Computed values

NaScTi₂N₄ (R3̄m, no. 166) | r²SCAN | volume 10.8 Å³/atom
platinum monoboride (P6₃/mmc, no. 194) | r²SCAN | volume 11.0 Å³/atom; vs expt.: volume = 9.91 Å³/atom (diffraction)
HfSiC2 (P-4m2) | PW91 | volume 13.2 Å³/atom
Te₇O₁₂F₄ (P1, no. 1) | r²SCAN | volume 15.6 Å³/atom
LiBeN (P21/c) | r²SCAN | volume 8.4 Å³/atom; vs expt.: volume = 8.58 Å³/atom (diffraction)
Y4BCF4 (P-3m1) | r²SCAN | volume 15.3 Å³/atom
Ga₃P₂Sb (I4̄m2, no. 119) | LDA | volume 22.1 Å³/atom
hafnium tungstate (C2/c, no. 15) | r2SCANh | volume 13.0 Å³/atom